[experimental] Tl2S (R3, hexagonal axes, 81 atoms per cell, X-ray diffraction): cell volume V = 2312 Å³